| formula | symmetry | theory | remark | formation energy from the elements [eV atom⁻¹] | experiment |
|---|---|---|---|---|---|
| MgPtSi | Pnma, orthorhombic | DFT-r2SCAN | - | -0.77 | - |
| PbMnCl<sub>5</sub> | C2/c, monoclinic | r²SCAN+U+rVV10 | - | -1.26 | - |
| LiYS<sub>2</sub> | R-3m, rhombohedral | DFT-r2SCAN | - | -2.12 | - |
| Mg<sub>2</sub>Pt<sub>9</sub>Sb | P4/mmm, tetragonal | DFT-r2SCAN | - | -0.50 | - |
| Al<sub>5</sub>N<sub>4</sub>P | I-4m2, tetragonal | r²SCAN-L | - | -1.23 | - |
| Li2GeO3 | Cmc21 | DFT-r2SCAN | - | -2.13 | - |
| TiVIrAl | F-43m, cubic | DFT-r2SCAN | - | -0.88 | - |
| Fe<sub>4</sub>Ga<sub>3</sub>Si | Im-3m, cubic | MS2 | doubtful: it includes the strain energy of another functional's geometry | -0.04 | - |
| Hg(NH<sub>2</sub>)Cl | Pmma, orthorhombic | r²SCAN+rVV10 | - | -0.45 | - |
| Ba7Au5 | C2/m | DFT-r2SCAN | - | -0.67 | - |
| Mg<sub>4</sub>Te<sub>7</sub>O | R3, rhombohedral | DFT-r2SCAN | - | -0.81 | - |
| ordered GaSb<sub>0.875</sub>P<sub>0.125</sub> | F-43m, cubic | DFT-HSE06 | - | -0.25 | - |
| LaNi<sub>2</sub>SnSb | P4/nmm, tetragonal | DFT-r2SCAN | - | -0.61 | - |
| tetragonal KTi22N22 | P4/mmm, No. 123 | DFT-r2SCAN | - | -1.84 | - |
| Zr<sub>3</sub>S<sub>3</sub>Se<sub>2</sub>Te | Cm, monoclinic | r²SCAN+D3(BJ) | - | -1.63 | - |
| CrRhPt4 | Fddd | DFT-r2SCAN | - | -0.21 | - |
| LaIn2Sb2 | Cmcm | r²SCAN+rVV10 | - | -0.62 | - |
| Mo2C | Pbcn | revPBE+D3 | - | -0.15 | formation enthalpy = -52.3 kJ/mol (orthorhombic, 298 K) |
| Ba<sub>5</sub>Se<sub>2</sub>S<sub>2</sub>Te | Cm, monoclinic | DFT-r2SCAN | - | -2.32 | - |
| VSb<sub>2</sub> | I4/mcm, tetragonal | DFT-r2SCAN | - | -0.09 | - |
| Ba<sub>2</sub>BiI | R-3m, rhombohedral | r²SCAN+D4+SOC | doubtful: it includes the strain energy of another functional's geometry | -1.66 | - |
| LaIr2Zn2 | I4/mmm | rev-vdW-DF2 | - | -0.32 | - |
| Ti<sub>3</sub>Rh<sub>6</sub>SnPb<sub>2</sub> | Immm, orthorhombic | DFT-r2SCAN | - | -0.60 | - |
| Ni<sub>2</sub>SiO<sub>4</sub> | Fd-3m, cubic | r²SCAN+U+rVV10 | - | -2.04 | formation enthalpy = -1390 kJ/mol (powder, 298.15 K) |